DFT results

## VNb2N3 (space group P-6m2), on the lattice of TaNb2N3
PBEsol results
remark: doubtful
DOS near E_F (about ±0.2 eV): 0.136 states/eV per atom

## fcc nickel monohydride
r²SCAN results
DOS near E_F (about ±0.2 eV): 0.379 states/eV per atom
mean Fermi speed: 4.460 10⁵ m/s

## zirconium monosulfide (space group P4/nmm), +4.5% shear strain between [100] and [001]
LDA results
DOS near E_F (about ±0.2 eV): 0.654 states/eV per atom

## ordered Hf0.75Ti0.25N (space group C2/m), +1.5% biaxial strain in the (010) plane
PBEsol results
DOS near E_F (about ±0.2 eV): 0.372 states/eV per atom

## AsAlNP (space group Pmm2), on the lattice of GaAlNP
PBEsol results
DOS near E_F (about ±0.2 eV): 0.274 states/eV per atom
mean Fermi speed: 6.140 10⁵ m/s
Drude plasma energy ħω_p averaged over directions: 4.601 eV
directionally averaged resistivity–mean free path product: 16.73 10⁻¹⁶ Ω m²

## CrB-type NbB (space group Cmcm), +1% uniaxial strain along [010], other dimensions held
PBEsol results
DOS near E_F (about ±0.2 eV): 0.244 states/eV per atom
mean Fermi speed: 5.887 10⁵ m/s
Drude plasma energy ħω_p averaged over directions: 4.848 eV
directionally averaged resistivity–mean free path product: 13.90 10⁻¹⁶ Ω m²
E(ε) − E(0): 1.892 meV/atom
uniaxial stress (tension positive): 5.298 GPa

## indium metal (space group I4/mmm), +2.4% uniaxial strain along [100]
PBEsol results
DOS near E_F (about ±0.2 eV): 0.444 states/eV per atom
mean Fermi speed: 15.00 10⁵ m/s
Drude plasma energy ħω_p averaged over directions: 10.75 eV
directionally averaged resistivity–mean free path product: 6.885 10⁻¹⁶ Ω m²
observed: unstrained In (I4/mmm): plasma energy = 10.9 eV (unrestricted Drude plus two-Lorentz fit)

## hcp hafnium metal, -2% biaxial strain in the (0001) plane
PBEsol results
DOS near E_F (about ±0.2 eV): 0.827 states/eV per atom
mean Fermi speed: 3.751 10⁵ m/s
Drude plasma energy ħω_p averaged over directions: 4.162 eV
ω_p (basal plane): 3.987 eV
free-carrier plasma energy in the c direction: 4.492 eV
directionally averaged resistivity–mean free path product: 13.79 10⁻¹⁶ Ω m²

## cubic rhenium(VI) oxide (space group Pm-3m)
PBE results
remark: doubtful
DOS near E_F (about ±0.2 eV): 0.218 states/eV per atom

## MoSb (space group P-6m2)
LAK results
DOS near E_F (about ±0.2 eV): 0.419 states/eV per atom
mean Fermi speed: 5.693 10⁵ m/s

## B1 yttrium monoselenide
LDA (VWN) results
DOS near E_F (about ±0.2 eV): 0.485 states/eV per atom
mean Fermi speed: 8.656 10⁵ m/s

## Hf2ZrC2N (space group P-3m1), on the lattice of Hf2TaC2N
PW91 results
DOS near E_F (about ±0.2 eV): 0.162 states/eV per atom

## niobium-three-tin (space group Pm-3m), -1.5% biaxial strain in the (111) plane
r²SCAN results
DOS near E_F (about ±0.2 eV): 0.919 states/eV per atom
mean Fermi speed: 3.122 10⁵ m/s
E(ε) − E(0): 8.470 meV/atom
average in-plane stress (σ_xx + σ_yy)/2 (tensile > 0): -4.757 GPa

## A15 trivanadium silicide, at 3 GPa
PBE results
DOS near E_F (about ±0.2 eV): 1.508 states/eV per atom

## TaVW2 (space group P4/mmm), on the lattice of TaNbW2
PBE results
DOS near E_F (about ±0.2 eV): 0.906 states/eV per atom
mean Fermi speed: 5.058 10⁵ m/s

## bcc wolfram, -1% biaxial strain in the (111) plane
PBEsol results
DOS near E_F (about ±0.2 eV): 0.459 states/eV per atom
mean Fermi speed: 8.315 10⁵ m/s
Drude plasma energy ħω_p averaged over directions: 7.947 eV
ω_p (basal plane): 7.943 eV
free-carrier plasma energy in the c direction: 7.953 eV
directionally averaged resistivity–mean free path product: 7.608 10⁻¹⁶ Ω m²
observed: W (Im-3m): product of resistivity and mean free path = 10.1 10⁻¹⁶ Ω m² (film, by Fuchs' model, Fuchs-Sondheimer fit of resistivity against thickness); unstrained W (Im-3m): plasma energy = 6.41 eV (Drude fit by eye to infrared optical constants), plasma energy = 6.4 eV, plasma energy = 7 eV (infrared surface-wave interferometry)

## Sc3YN (space group Pm-3m)
revPBE results
DOS near E_F (about ±0.2 eV): 1.622 states/eV per atom

## NaTl-type lithium aluminide, at 20 GPa
revPBE results
remark: doubtful
DOS near E_F (about ±0.2 eV): 0.150 states/eV per atom

## ordered Ta0.5Nb0.5P (space group P4/mmm)
TPSS results
DOS near E_F (about ±0.2 eV): 0.709 states/eV per atom

## TiSiC2 (space group R3m)
PBE results
DOS near E_F (about ±0.2 eV): 0.255 states/eV per atom
mean Fermi speed: 1.799 10⁵ m/s

## ZrWN (space group P4/nmm)
PBE results
DOS near E_F (about ±0.2 eV): 0.916 states/eV per atom

## TiTaNb2N4 (space group P4mm), on the lattice of HfTaNb2N4
PBEsol results
DOS near E_F (about ±0.2 eV): 0.468 states/eV per atom

## ZrNb2C3 (space group P-3m1), on the lattice of TaNb2C3
PBEsol results
DOS near E_F (about ±0.2 eV): 0.303 states/eV per atom
Drude plasma energy ħω_p averaged over directions: 5.793 eV
ω_p (basal plane): 5.827 eV
free-carrier plasma energy in the c direction: 5.724 eV
directionally averaged resistivity–mean free path product: 10.43 10⁻¹⁶ Ω m²
bulk resistivity × MFP, basal plane: 10.35 10⁻¹⁶ Ω m²

## CsCl-type ZrRu
PBE results
DOS near E_F (about ±0.2 eV): 0.299 states/eV per atom
Drude plasma energy ħω_p averaged over directions: 4.973 eV
directionally averaged resistivity–mean free path product: 15.62 10⁻¹⁶ Ω m²